Simulation summary

1. Pt4Ti2HfSb4(001) [I-42m, no. 121], outermost layer half a layer of HfSb2, subsurface 2 Pt, from the bulk band edges: r2SCAN meta-GGA CBM depth below vacuum 3.60 eV
2. triclinic Na4P4O12·4H2O: r2SCAN meta-GGA shear modulus G 15.1 GPa, E-modulus 38.7 GPa, Poisson's ratio ν 0.28, ρ_calc 2.18 g/cm^3, K 28.5 GPa, A^U 0.36; vs lab value: NaH2PO4 (P21/c): density 2.36 g/cm³
3. Pt2PrSi(101) [Pnma, no. 62]: r2SCAN meta-GGA surface energy 1.16 J/m²
4. VGaNa2F8 [Cmmm, no. 65]: HSE06 hybrid DFT theoretical band gap 3.64 eV
5. Ga2Te3 [Imm2]: the study of doping limits (r2SCAN+rVV10, against HSE06's band edges) n-type Fermi-level pinning position below the conduction band edge 0.285 eV, p-type doping limit above the VBM -0.54 eV
6. Ga(SO4)F [P-1], at 300 K: r2SCAN meta-GGA a-axis lattice thermal conductivity of a single 100 nm grain 4.2 W/mK, grain-interior phonon thermal conductivity parallel to b at 100 nm grain size 3.2 W/mK, phonon thermal conductivity in the c direction inside one 100 nm grain 3.6 W/mK
7. IrSr3O6 [Fm-3m, no. 225]: vdW-DF-C09 density of states N(E) averaged over approximately E_F ± 0.2 eV 0.537 states/eV per atom, spin polarization P close to the Fermi level 13.56 %, maximum spin magnetic moment on a single atom 0.989 μB
8. Ca3Pt2Au [P4/mmm]: r2SCAN meta-GGA interband contribution to ε_2 at 3 eV 5.3, interband contribution to ε_2 at 5 eV 4.3
9. In2SrSe2S2 [Cccm, no. 66], at 600 K: r2SCAN+rVV10 frequency at 50% cumulative lattice thermal conductivity for 100 nm grains 39 cm-1, frequency at 90% cumulative lattice thermal conductivity for 100 nm grains 111 cm-1
10. Co2La2P2N [C2/m, no. 12]: r2SCAN meta-GGA average Bader volume of La 20.4 Å3, average Bader volume of Co 11.6 Å3, average Bader volume of P 21.2 Å3, average Bader volume of N 12.0 Å3
11. Sn3GeS2Se6 [P3m1]: DFT-LDA bulk modulus 39 GPa
12. Al2PtTi3N [Fd-3m, no. 227]: r2SCAN meta-GGA N(E_F) 0.38 per eV per atom
13. Ba6SrZrB6O18 [R-3, no. 148], substitutional Tb impurity at the Sr site: HSE06 hybrid DFT (remark: further charges may be stable; 4f levels left out) ε(+/0) − E_v 5.14 eV, E_c − ε(+/0) 0.74 eV
14. C10H5IO3 [P-1]: r2SCAN+rVV10 energy above the convex hull 308 meV atom⁻¹, atomization energy per atom 5.37 eV per atom, ρ_calc 2.33 g/cm^3, spin-orbit-corrected formation energy per atom -0.167 eV per atom
15. Sr2MgMoO6 [C2/m]: r2SCAN meta-GGA atomic volume 12.3 Å³ per atom; vs lab value: Sr2MgMoO6 (P-1): volume 12.27 Å³/atom (diffraction)
16. AlAsGeSe [P3m1]: r2SCAN+D3(BJ) lowest optical phonon frequency at Γ (imaginary shown as negative) 62.20 cm-1
17. Pd6La2B(0001) [P-3m1, no. 164], 21.2 Å film: SevenNet-0 (machine-learned potential) surface energy 0.63 J/m²
18. Ag2GeS2Se(110) [Cmc2_1, no. 36], 18.0 Å film: HSE12s theoretical E_g^dir 1.965 eV
19. SiN:H glass (40 at.% Si, 35 at.% N and 25 at.% H, 2.355 g/cm3): r2SCAN+rVV10 (remark: a learned potential made the glass) specific heat capacity in the harmonic approximation at 500 K 1.10 J g⁻¹ K⁻¹, specific heat capacity in the harmonic approximation at 600 K 1.18 J g⁻¹ K⁻¹
20. MgZnSe (Mg fraction 0.75) [P6_3mc, no. 186], random alloy: HSE06 hybrid DFT theoretical band gap 3.34 eV
21. MgAg(100) deposited on Y2Ge2O7(001): r2SCAN+rVV10 shortest nearest-neighbour distance across the interface 2.00 Å
22. CdTe(001) contacted by Na: r2SCAN meta-GGA γ_int -2.50 J/m²
23. GaFeLa3S7 [P6_3, no. 173]: r2SCAN meta-GGA n-type DOS effective mass 7.7 mₑ, effective conduction band density of states (300 K) 5.3e+20 per cm³, energy difference from the first conduction band to the next with the same spin 0.17 eV, hole effective mass 4.6 mₑ, hole DOS effective mass 5.6 mₑ, valence band effective density of states N_v at 300 K 3.3e+20 per cm³
24. Bi2O3 [P2_1/c, no. 14]: r2SCAN meta-GGA shortest Bi–O distance 2.10 Å